AlCu2Ba2F12 in P-1, no. 2 was studied in DFT (r2SCAN), where its modulus of rigidity (G) equals 30.5 GPa, its Young's modulus (Y) equals 79.2 GPa, its Poisson's ratio ν equals 0.30, its crystal density equals 4.97 g/cm^3, its bulk modulus equals 64.7 GPa and its universal elastic anisotropy (A_U) equals 0.64. Cr3BO6 in Pnma, no. 62 was studied in DFT (r2SCAN), where its modulus of rigidity (G) equals 123 GPa and its Young's modulus (Y) equals 310 GPa. Pd5Sc3 in Cmmm, no. 65 was studied in DFT (r2SCAN), where its modulus of rigidity (G) equals 27 GPa and its Young's modulus (Y) equals 77 GPa. Sn7Mn4Tm4 in I4/mmm, no. 139 was studied in DFT (r2SCAN), where its modulus of rigidity (G) equals 48 GPa and its Young's modulus (Y) equals 117 GPa. Within DFT (r2SCAN), Sc5Nb in Cmmm is found to have a modulus of rigidity (G) of 27.7 GPa, a Young's modulus (Y) of 72.6 GPa, a Poisson's ratio ν of 0.31, a crystal density of 3.78 g/cm^3, a bulk modulus of 64.4 GPa and a universal elastic anisotropy (A_U) of 1.4. Within DFT (r2SCAN), AlFeIr2 in Fm-3m, no. 225 is found to have a modulus of rigidity (G) of 96 GPa. LaWGe3 in P63/mmc was studied in DFT (r2SCAN), where its modulus of rigidity (G) equals 77.4 GPa, its Young's modulus (Y) equals 192 GPa, its Poisson's ratio ν equals 0.24, its crystal density equals 9.06 g/cm^3, its bulk modulus equals 122 GPa and its universal elastic anisotropy (A_U) equals 0.00. Within r²SCAN+rVV10, zinc-blende AlSb is found to have a modulus of rigidity (G) of 32.3 GPa, a Young's modulus (Y) of 81.5 GPa, a Poisson's ratio ν of 0.26, a crystal density of 4.23 g/cm^3, a bulk modulus of 57.3 GPa and a universal elastic anisotropy (A_U) of 0.46. Experimentally, it has a shear modulus of 32.5 GPa (isotropic average), a Young's modulus of 79.4 GPa (zincblende, isotropic polycrystal average), a Poisson's ratio of 0.268 (isotropic average of measured elastic constants), a density of 4.26 g/cm³ (300 K) and a bulk modulus of 59.4 GPa (300 K).